With vdW-DF2, we obtain for B2 YAg a volume per atom of 25.5 Å³/atom. Experimentally, it has a volume of 23.52 Å³/atom (diffraction).
With r²SCAN, we obtain for alpha′-Ca(BH₄)₂ an E_f of -0.38 eV/atom.
Calculations on Sr2ScRuO6 [Fm-3m] with WC (remark: not the ground state; doubtful: it includes the strain energy of another functional's geometry) yield an E_f of -2.78 eV/atom.
With PET-OMAD-S (machine-learned potential), we obtain for Ti₂PtAgAl₂ [P6̄m2, no. 187] a Hill shear modulus of 49.06 GPa, a Young's modulus (Voigt–Reuss–Hill average) of 131.7 GPa, a C11 of 245.3 GPa, a C12 of 117.5 GPa, a C13 of 87.41 GPa and a C33 of 193.5 GPa.
With r²SCAN, we obtain for antiferroelectric PbZrO₃ an incompressibility of 125 GPa. In the lab, PbZrO3 (Pbam) shows a bulk modulus of 154 GPa (orthorhombic (I), K0' fixed at 4, Birch-Murnaghan fit, X-ray diffraction).
Calculations on Si_{O} in ZrO₂ [P4₂/nmc, no. 137] with HSE06 (remark: further charges may be stable) yield an ε(4+/2-) − E_v of 4.57 eV and an E_c − ε(4+/2-) of 1.15 eV.
With r²SCAN, we obtain for cuprokalininite (CuCr₂S₄) a Cu root mean square displacement (1D RMSD) at 298 K of 0.089 Å, a Cr root mean square displacement (1D RMSD) at 298 K of 0.079 Å and a S root mean square displacement (1D RMSD) at 298 K of 0.080 Å.
With r²SCAN, we obtain for a neutral Br vacancy (site 2 of 2) in Ag4Br3I [I-42m] (32-atom cell) an average outward relaxation of the first-neighbor shell around the defect of -0.938 Å and a greatest distance moved by any host atom of 0.939 Å.
Calculations on ErCoGe [Pnma] with r²SCAN yield an E_f of -0.67 eV/atom.
Calculations on EuAg₅In [Pnma, no. 62] with r²SCAN yield an absorption cross section per unit volume of a small sphere in water from 400 to 700 nm of 23 μm²/μm³ and an absorption cross section per unit volume of a small sphere in water from 700 to 1350 nm of 3.8 μm²/μm³.
With r2SCAN+U, we obtain for neutral V_{Ti} in Al₃TiO₆ [P1, no. 1] (Ti-rich limit) a defect formation energy of 3.71 eV.
Calculations on M'-type TbTaO₄ with r²SCAN yield a 44 component of the elastic stiffness tensor in Voigt notation of 68.2 GPa, a 55 component of the elastic stiffness tensor in Voigt notation of 77.2 GPa, a 66 component of the elastic stiffness tensor in Voigt notation of 76.4 GPa, a 15 component of the elastic stiffness tensor in Voigt notation of 19.9 GPa, a 25 component of the elastic stiffness tensor in Voigt notation of -7.9 GPa and a 35 component of the elastic stiffness tensor in Voigt notation of 12.6 GPa.